DFT results

At the DFT-r2SCAN level, Pb2P2S6 (P21/c) shows a pressure coefficient of the band gap dE_g/dP of -41.2 meV/GPa, a calculated dE_g/d ln V of 1.37 eV and a bulk modulus of elasticity of 33.3 GPa.
At the DFT-r2SCAN level, In4S2Te3Se (P1) (-2% biaxial strain in the (010) plane) (remark: without LO-TO splitting) shows a highest-frequency Γ mode without LO–TO splitting of 338 1/cm.
According to DFT-r2SCAN, orthorhombic strontium aluminum germanide (Sr<sub>3</sub>Al<sub>3</sub>Ge<sub>2</sub>) (Cmcm) has a R at λ = 450 nm of 47 %, a R at λ = 550 nm of 44 %, a R at λ = 633 nm of 45 % and a R at λ = 650 nm of 45 %.
According to DFT-r2SCAN, tetragonal Ca-Pd-Ag compound Ca<sub>4</sub>PdAg<sub>3</sub> (P4/mmm) has a R at λ = 450 nm of 52 %, a R at λ = 550 nm of 70 %, a R at λ = 633 nm of 72 % and a R at λ = 650 nm of 73 %.
At the DFT-r2SCAN level, tetragonal Mn-Hg compound Mn<sub>2</sub>Hg<sub>5</sub> (P4/mbm) shows a V/N of 20.9 Å³ per atom. In the lab, it shows a volume of 20.39 Å³/atom (diffraction).
According to DFT-r2SCAN, monoclinic sodium tripolyphosphate (C2/c) has an average Bader volume of Na of 8.9 Å3, an average Bader volume of P of 2.9 Å3 and an average Bader volume of O of 17.9 Å3.
At the DFT-r2SCAN level, orthorhombic calcium tin phosphide (Ca<sub>5</sub>Sn<sub>2</sub>P<sub>6</sub>) (Pbam) shows a NN Sn–P separation of 2.48 Å and a NN Ca–P separation of 2.90 Å.
At the DFT-r2SCAN level, monoclinic calcium palladium indium oxide (Ca<sub>2</sub>PdInO<sub>6</sub>) (P2<sub>1</sub>/c) shows an EFG V<sub>zz</sub> (Ca) of -2.63 ×10²¹ V/m², an asymmetry parameter η of the Ca EFG tensor of 0.50, an unsigned quadrupole coupling constant (QCC) of Ca of 2.59 MHz, a highest Ca NQR frequency of 0.541 MHz, an EFG V<sub>zz</sub> (In) of -3.03 ×10²¹ V/m² and an asymmetry parameter η of the In EFG tensor of 0.53.
According to SCAN+rVV10, hexagonal rubidium dichloroiodide (P6<sub>3</sub>/mmc) has a calculated electronic band gap of 2.54 eV.
According to DFT-r2SCAN, tetragonal Sr-Pd-Ag-Ga compound Sr<sub>2</sub>Pd<sub>4</sub>AgGa<sub>3</sub> (P-4m2) has a bare Drude plasma energy of 4.75 eV, a minimum unscreened ħω_p over polarizations of 3.72 eV, a lowest-energy plasmon of 11.00 eV, a −ε<sub>1</sub>/ε<sub>2</sub> at 633 nm of 0.99, a solar absorptance α<sub>s</sub> (opaque) of 31 % and a daylight transmission at 10 nm thickness of 43 %.
According to r2SCAN+rVV10, triclinic Ca<sub>2</sub>V<sub>2</sub>O<sub>7</sub>(001) with a monoclinic HgCdO<sub>2</sub>(11-1) overlayer has an ideal work of separation (W<sub>sep</sub>) of 1.16 J m⁻², a minimum distance across the interface d<sub>min</sub> of 1.89 Å and an interface dipole Δ of -2.04 eV.
According to r2SCAN+U, triclinic K<sub>2</sub>CuCr<sub>2</sub>O<sub>8</sub>·2H<sub>2</sub>O (P-1) has a Néel temperature of 0.58 K, a MFA critical temperature T<sub>c</sub> of 1.7 K and a Curie-Weiss temperature θ<sub>CW</sub> of -1.6 K.
According to DFT-PBEsol, orthorhombic magnesium mercury sulfide (Mg<sub>3</sub>HgS<sub>4</sub>) (Cmmm) (+5.4% shear strain between [100] and [010]) has a lowest optical-branch frequency at the BZ center (negative for an imaginary mode) of 14.06 1/cm.
At the r2SCAN+rVV10 level, Fm-3m Ir(100) on I4/mcm KN3(001) (remark: this method failed a lab check: work of separation) shows an ideal work of separation (W<sub>sep</sub>) of 1.34 J m⁻².
According to r2SCAN+rVV10, orthorhombic C<sub>5</sub>H<sub>6</sub>MnN<sub>8</sub> (Fdd2) has an EFG V<sub>zz</sub> (Mn) of -1.04 ×10²¹ V/m², an asymmetry parameter η of the Mn EFG tensor of 0.90, an unsigned quadrupole coupling constant (QCC) of Mn of 8.30 MHz and a highest Mn NQR frequency of 2.23 MHz.
According to DFT-r2SCAN, orthorhombic cadmium beryllium oxide (CdBe<sub>2</sub>O<sub>3</sub>) (Cmc2<sub>1</sub>) has a density ρ of 5.47 g cm⁻³, a formation energy ΔE<sub>cp</sub> relative to the most competing phases of 59 meV/atom and a cohesion energy of 5.21 eV atom⁻¹.